Calculated properties

* scheelite-type BaWO4, Nb_W: hybrid DFT (HSE06) transition level ε(1+/2+) measured from the VBM 0.78 eV, transition level ε(1+/2+) measured down from the CBM 5.53 eV, transition level ε(1-/1+) measured from the VBM 1.61 eV, transition level ε(1-/1+) measured down from the CBM 4.71 eV
* Ca1 In2 La1 [P4/mmm]: DFT (r2SCAN) absorption cross section per unit volume of a small sphere in water from 400 to 700 nm 18 μm²/μm³, absorption cross section per unit volume of a small sphere in water from 700 to 1350 nm 4.7 μm²/μm³
* C13H12N4O2 [P-1]: r²SCAN+rVV10 E_f -0.11 eV atom⁻¹
* PdMnO2 [R-3m]: DFT (PBEsol) (remark: doubtful) lowest optical-branch frequency at the BZ center (negative for an imaginary mode) 144.2 cm⁻¹
* Tb3ZrAs4 [Cmmm]: PET-OMat-S (machine-learned potential) B0 85 GPa
* Cr1 Fe1 Ru1 Si1 [F-43m]: hybrid DFT (HSE06) (remark: HSE06's gap comes out well under the semilocal one, so its electrons may have settled in another state) computed Eg 0.00 eV
* Ag1 Br3 Rb4 [Cmmm]: r²SCAN+rVV10 E_hull 83 meV atom⁻¹, cohesive energy of the solid 2.77 eV atom⁻¹, density ρ 3.47 g/cm³
* Ag1 Ge4 Te5 [I4/mmm]: r²SCAN+rVV10 ρλ product along the least favorable axis 25.1 ×10⁻¹⁶ Ω m²
* Ag1 Ba1 Pu1 Te3 [Cmcm]: r²SCAN+rVV10 atomic volume 32.9 Å3/atom
* Al1 Cl6 Cs2 Li1 [P-3m1]: hybrid DFT (HSE06) computed direct band gap 6.24 eV
* Ni4 Sc1 Zn1 [F-43m], Va_Ni^{0}, 24 atoms/cell: DFT (r2SCAN) avg. 1NN radial relaxation around the defect (+ outward, − inward) -0.033 angstrom, maximum host-atom displacement Δr_max 0.046 angstrom
* Cu4 Si3 [I4/mmm]: DFT (r2SCAN) total magnetic moment per atom 0.00 μB/atom
* C12H12N2 [P-1]: r²SCAN+rVV10 E_hull 158 meV atom⁻¹, cohesive energy of the solid 5.03 eV atom⁻¹, density ρ 1.30 g/cm³
* AlAs/AlP heterostructure on a (001) AlP substrate: HSE06 + spin-orbit coupling band offset CBM(second layer) − CBM(first layer) -0.125 eV, band offset VBM(first layer) − VBM(second layer) 0.709 eV, computed band gap Eg of the first layer 1.67 eV, computed band gap Eg of the second layer 2.25 eV
* Bi1 Cl8 K1 Pb2 [P2/m]: r²SCAN+rVV10 me* 0.69 m0
* Br2 Ti1 [P-3m1]: PBE0 lattice parameter a 3.892 angstrom, cell parameter along the c axis 7.130 angstrom [expt.: a = 3.629, c = 6.492 Å (CdI2 type)]
* Ag1 Nb1 O3 [C2/m]: DFT (r2SCAN) density ρ 5.80 g/cm³, formation energy with respect to competing phases -19 meV atom⁻¹, cohesive energy of the solid 5.66 eV atom⁻¹ [expt.: Ag1 Nb1 O3 (phase not stated): density 6.8 g/cm³ (theoretical (X-ray) density)]
* Fe1 Mo2 O8 Rb1 [P-3m1]: BLYP spin magnetic moment μS on the iron atom 3.79 μB [expt.: Fe1 Mo2 O8 Rb1 (P-3): ordered moment 3.9 μB (for Fe, 2 K, neutron diffraction)]
* Cs2Gd6N2Te7 [C2/m]: hybrid DFT (HSE06) computed Eg 1.40 eV
* LaYS3 [Pnma]: DFT (r2SCAN) phonon free energy at 50 K 34 meV atom⁻¹, phonon free energy at 100 K 31 meV atom⁻¹, phonon free energy at 200 K 14 meV atom⁻¹, phonon free energy at 298 K -14 meV atom⁻¹, phonon free energy at 600 K -140 meV atom⁻¹, phonon free energy at 1000 K -368 meV atom⁻¹
* Ba1 Cu1 Fe1 O5 Y1 [P4mm], uniaxial strain ε = -1% along [001]: PET-OMat-S (machine-learned potential) (remark: not the ground state; without LO-TO splitting) maximum zone-center phonon frequency (no LO-TO splitting) 602 cm⁻¹ [expt.: unstrained Ba1 Cu1 Fe1 O5 Y1 (alloy, P4/mmm): highest zone-centre phonon 675 cm⁻¹ (300 K, Raman)]
* Be2 Cs1 Cu1 F8 [R-3]: hybrid DFT (HSE06) computed Eg 3.24 eV
* La1 Ni1 Rh1 Y1 [Amm2]: DFT (r2SCAN) L* 80, a* (CIELAB colour) -1, CIELAB b* (+ yellow, − blue) 2, CIELAB chroma 2
* Cu3AsS4 [P-43m], Te substituting for Cu, 1 in 12: DFT (PBEsol) substitutional energy 2.43 eV